Computed values

| Formula | Space group | Case | Method | Mean atomic volume [Å3/atom] | experiment |
|---|---|---|---|---|---|
| Al2O2ClF | P2_1/m, No. 11 | - | r2SCAN+rVV10 | 12.9 | - |
| Y5HfCu6Si6 | P-31m | - | r2SCAN | 18.0 | - |
| WO3 | I4mm | - | r2SCAN+rVV10 | 15.9 | WO3 (P21/c): volume 13.22 Å³/atom (diffraction) |
| ZrTaBN | Cmcm, No. 63 | - | PBE | 11.8 | - |
| Ga3P2As | P3m1, No. 156 | - | PBE | 22.2 | - |
| BaAu2 | P6/mmm, No. 191 | (10-10)-plane biaxial strain: -0.5% | optB88-vdW | 28.2 | unstrained BaAu2 (P6/mmm): volume 27.44 Å³/atom (diffraction) |
| LaBiCu2S4 | P-1 | - | PBE | 20.6 | - |
| P-Ti3AlC | - | - | PBE | 14.6 | - |
| gallium arsenide | - | - | PBE+D3 | 23.8 | volume 22.59 Å³/atom (diffraction) |
| AlB2-type yttrium diboride | P6/mmm, No. 191 | at a pressure of 6 GPa | MACE-MPA-0 (machine-learned potential) | 11.5 | YB2 (P6/mmm) at ambient pressure: volume 12.12 Å³/atom (diffraction) |
| zinc-blende AlAs | F-43m | +1% biaxial strain in the (111) plane | PBEsol | 23.3 | unstrained AlAs (F-43m): volume 22.67 Å³/atom (diffraction) |
| KI | Pm-3m | - | vdW-DF3-opt2 | 37.6 | KI (Fm-3m): volume 43.78 Å³/atom (diffraction) |